Values from experiment

Q: What cell volume V has been measured for K6Ti2O7 (P21/c, 30 atoms per cell, diffraction)?
A: 574.9 Å³, or 19.16 Å³ per atom.

Q: What cell volume V has been measured for ZrN (fcc, Fm-3m, Z = 4)?
A: 95.95 Å³, or 11.99 Å³ per atom.

Task: give the experimental result for HC5S3BrO (P212121, Z = 4, 293 K, diffraction).
Answer: cell volume V 754.1 Å³, or 17.14 Å³ per atom

Task: give the experimental result for AlH3O3 (P21/c, 56 atoms per cell, diffraction).
Answer: cell volume V 428 Å³, or 7.64 Å³ per atom

Task: give the experimental result for PdCu (CsCl type, Pm-3m, 2 atoms per cell).
Answer: cell volume V 27.11 Å³, or 13.55 Å³ per atom

Q: What cell volume V has been measured for UO2 (cubic, Fm-3m, 12 atoms per cell, oxide formed on uranium at 140 C, X-ray powder diffraction)?
A: 162.8 Å³, or 13.56 Å³ per atom.

Task: give the experimental result for GeP2H17C6Cl3O2 (P-1, 62 atoms per cell, 120 K, diffraction).
Answer: cell volume V 731.9 Å³, or 11.81 Å³ per atom

Q: What cell volume V has been measured for Li2C2O6NH5S (Pna21, 68 atoms per cell, 293 K, diffraction)?
A: 629.1 Å³, or 9.25 Å³ per atom.

Q: What cell volume V has been measured for CdH8C4S4N6 (P-1, Z = 1, 293 K, diffraction)?
A: 301.3 Å³, or 13.10 Å³ per atom.

Task: give the experimental result for CuCl (F-43m, 8 atoms per cell, neutron diffraction).
Answer: cell volume V 158.7 Å³, or 19.84 Å³ per atom

Task: give the experimental result for Zr3Al2 (tetragonal, P42/mnm, Z = 4).
Answer: cell volume V 407.6 Å³, or 20.38 Å³ per atom

Task: give the experimental result for NbC (Fm-3m, Z = 4, 298 K).
Answer: cell volume V 89.31 Å³, or 11.16 Å³ per atom

Q: What cell volume V has been measured for Fe2CdO4 (cF56, Fd-3m, 56 atoms per cell)?
A: 656.2 Å³, or 11.72 Å³ per atom.

Task: give the experimental result for C (graphite, P63/mmc, 4 atoms per cell).
Answer: cell volume V 35.32 Å³, or 8.83 Å³ per atom

Q: What cell volume V has been measured for VBr3 (FeCl3 type, R-3, hexagonal axes, 24 atoms per cell, 298 K)?
A: 657.3 Å³, or 27.39 Å³ per atom.

Q: What cell volume V has been measured for NbInTe2O8 (Pca21, 48 atoms per cell, 298 K, diffraction)?
A: 633.2 Å³, or 13.19 Å³ per atom.

Q: What cell volume V has been measured for U (γ, bcc, Im-3m, 2 atoms per cell, high-temperature phase)?
A: 43.8 Å³, or 21.90 Å³ per atom.

Q: What cell volume V has been measured for LaLiTiO4 (Ruddlesden-Popper type, P4/nmm, Z = 2)?
A: 171.9 Å³, or 12.28 Å³ per atom.

Q: What cell volume V has been measured for U (Cmcm, 4 atoms per cell, diffraction)?
A: 82.71 Å³, or 20.68 Å³ per atom.

Q: What cell volume V has been measured for Ni20Ti3B6 (Cr23C6 type (tau), Fm-3m, Z = 4)?
A: 1183 Å³, or 10.20 Å³ per atom.

Task: give the experimental result for FeAsH4O6 (Pbca, Z = 8, diffraction).
Answer: cell volume V 918.2 Å³, or 9.56 Å³ per atom

Task: give the experimental result for Cu2Sb (C38 type, tetragonal, P4/nmm, 6 atoms per cell, X-ray diffraction).
Answer: cell volume V 97.65 Å³, or 16.27 Å³ per atom

Task: give the experimental result for Bi3Ni (orthorhombic, Pnma, 16 atoms per cell, 300 K, Pnma setting, powder XRD).
Answer: cell volume V 418 Å³, or 26.13 Å³ per atom

Task: give the experimental result for Pu2C3 (I-43d, 40 atoms per cell, diffraction).
Answer: cell volume V 537.2 Å³, or 13.43 Å³ per atom

Task: give the experimental result for CeAuSn (CaIn2 type, P63/mmc, 6 atoms per cell, X-ray powder diffraction).
Answer: cell volume V 149.4 Å³, or 24.90 Å³ per atom

Task: give the experimental result for SiNi (Pnma, 8 atoms per cell, diffraction).
Answer: cell volume V 96.79 Å³, or 12.10 Å³ per atom

Task: give the experimental result for Er2Cu2O5 (Pna21, 36 atoms per cell, diffraction).
Answer: cell volume V 466.2 Å³, or 12.95 Å³ per atom

Q: What cell volume V has been measured for K (bcc, Im-3m, 2 atoms per cell)?
A: 149.7 Å³, or 74.86 Å³ per atom.

Task: give the experimental result for C6H3O5N2Cl (P21, Z = 2, 293 K, diffraction).
Answer: cell volume V 412.1 Å³, or 12.12 Å³ per atom

Q: What cell volume V has been measured for CsRb2SiF7 (P4/mbm, 22 atoms per cell, diffraction)?
A: 386.9 Å³, or 17.59 Å³ per atom.

Q: What cell volume V has been measured for NdH5CS2NO8 (P-1, Z = 2, 293 K, diffraction)?
A: 379.9 Å³, or 10.55 Å³ per atom.

Q: What cell volume V has been measured for ZrV2 (MgCu2 type, Fd-3m, Z = 8)?
A: 410.2 Å³, or 17.09 Å³ per atom.